Simulation summary

Cs2PdC2 (space group P-3m1); PET-OMAD-S (machine-learned potential); lowest optical phonon frequency at Γ (imaginary shown as negative) 24.88 cm-1; average linear CTE at 300 K 24.69 ppm/K; α_⊥c(300 K) 41.09 ppm/K; linear thermal expansivity along c at 300 K -8.112 ppm/K; overall Grueneisen parameter (T = 300 K) 1.428; isobaric heat capacity at 300 K 109.75 J/(mol K)
Lu (lutetium) (space group P6₃/mmc), at a pressure of 1 GPa; PET-OMAD-S (machine-learned potential); lowest optical phonon frequency at Γ (imaginary shown as negative) 66.45 cm-1; average linear CTE at 300 K 9.135 ppm/K; overall Grueneisen parameter (T = 300 K) 0.910; isobaric heat capacity at 300 K 24.76 J/(mol K); absolute entropy at 298.15 K 48.80 J/(mol K); vs experiment: Lu (P63/mmc) at ambient pressure: heat capacity 6.413 cal/(mol K) (298 K); Lu (hcp, P63/mmc) at ambient pressure: linear thermal expansion coefficient 9.9 10⁻⁶/K (298 K), Grüneisen parameter 1.15, standard entropy 50.96 J/(mol K) (298.15 K)
ScCuS₂ (space group P3m1); PET-OMAD-S (machine-learned potential); lowest optical phonon frequency at Γ (imaginary shown as negative) 111.8 cm-1; average linear CTE at 300 K 13.41 ppm/K; α_⊥c(300 K) 11.36 ppm/K; linear thermal expansivity along c at 300 K 17.51 ppm/K; overall Grueneisen parameter (T = 300 K) 1.726; isobaric heat capacity at 300 K 92.28 J/(mol K)
NbO (space group Pm-3m); PET-OMAD-S (machine-learned potential); lowest optical phonon frequency at Γ (imaginary shown as negative) 141.4 cm-1; average linear CTE at 300 K 5.584 ppm/K; overall Grueneisen parameter (T = 300 K) 1.435; isobaric heat capacity at 300 K 41.14 J/(mol K); absolute entropy at 298.15 K 42.98 J/(mol K); vs experiment: linear thermal expansion coefficient 4.8 10⁻⁶/K (295 to 1123 K, quoted in a table), heat capacity 41.29 J/(mol K) (298 K), standard entropy 48.1 J/(mol K) (298 K)
cubic sodium antimonide (Na3Sb); GGA-PBEsol; lowest optical phonon frequency at Γ (imaginary shown as negative) 85.22 cm-1; average linear CTE at 300 K 43.30 ppm/K; overall Grueneisen parameter (T = 300 K) 1.915; isobaric heat capacity at 300 K 103.92 J/(mol K); absolute entropy at 298.15 K 171.52 J/(mol K); vs experiment: Na3Sb (P63/mmc): standard entropy 176.2 J/(mol K) (298 K)
MgAgBi (space group F4̄3m); PET-OMAD-S (machine-learned potential); lowest optical phonon frequency at Γ (imaginary shown as negative) 115.1 cm-1; average linear CTE at 300 K 21.90 ppm/K; overall Grueneisen parameter (T = 300 K) 2.102; isobaric heat capacity at 300 K 75.78 J/(mol K); absolute entropy at 298.15 K 133.77 J/(mol K)
Os (space group P63/mmc); GGA-PBE; lowest optical phonon frequency at Γ (imaginary shown as negative) 161.6 cm-1; average linear CTE at 300 K 5.122 ppm/K; α_⊥c(300 K) 4.594 ppm/K; linear thermal expansivity along c at 300 K 6.178 ppm/K; overall Grueneisen parameter (T = 300 K) 2.229; isobaric heat capacity at 300 K 24.37 J/(mol K); vs experiment: linear thermal expansion coefficient 4.6 10⁻⁶/K (hexagonal, 298 K), linear thermal expansion coefficient 4.9 10⁻⁶/K (hcp, in the basal plane), linear thermal expansion coefficient 5.8 10⁻⁶/K (hcp, along c, 323 K), Grüneisen parameter 2 (close-packed), heat capacity 24.7 J/(mol K) (hexagonal, 298 K)
LiPtIn₂ (space group Fm3̄m); GGA-PBEsol; lowest optical phonon frequency at Γ (imaginary shown as negative) 112.9 cm-1; average linear CTE at 300 K 16.22 ppm/K; overall Grueneisen parameter (T = 300 K) 2.126; isobaric heat capacity at 300 K 97.48 J/(mol K); absolute entropy at 298.15 K 154.12 J/(mol K)
BaZn2P2 (space group I4/mmm); PET-OMAD-S (machine-learned potential); lowest optical phonon frequency at Γ (imaginary shown as negative) 77.51 cm-1; average linear CTE at 300 K 17.84 ppm/K; overall Grueneisen parameter (T = 300 K) 1.645; isobaric heat capacity at 300 K 120.20 J/(mol K); absolute entropy at 298.15 K 176.20 J/(mol K)
InAlP₂ (space group P3m1); GGA-PBEsol; lowest optical phonon frequency at Γ (imaginary shown as negative) 71.81 cm-1; average linear CTE at 300 K 3.350 ppm/K; α_⊥c(300 K) 3.358 ppm/K; linear thermal expansivity along c at 300 K 3.335 ppm/K; overall Grueneisen parameter (T = 300 K) 0.480; isobaric heat capacity at 300 K 87.04 J/(mol K)
BaAgTeF (space group P4/nmm); PET-OMAD-S (machine-learned potential); lowest optical phonon frequency at Γ (imaginary shown as negative) 33.96 cm-1; average linear CTE at 300 K 25.34 ppm/K; overall Grueneisen parameter (T = 300 K) 1.946; isobaric heat capacity at 300 K 100.96 J/(mol K); absolute entropy at 298.15 K 177.52 J/(mol K)
full-Heusler LuPd₂Sn; GGA-PBEsol; lowest optical phonon frequency at Γ (imaginary shown as negative) 78.29 cm-1; average linear CTE at 300 K 15.96 ppm/K; overall Grueneisen parameter (T = 300 K) 2.814; isobaric heat capacity at 300 K 102.84 J/(mol K); absolute entropy at 298.15 K 183.88 J/(mol K)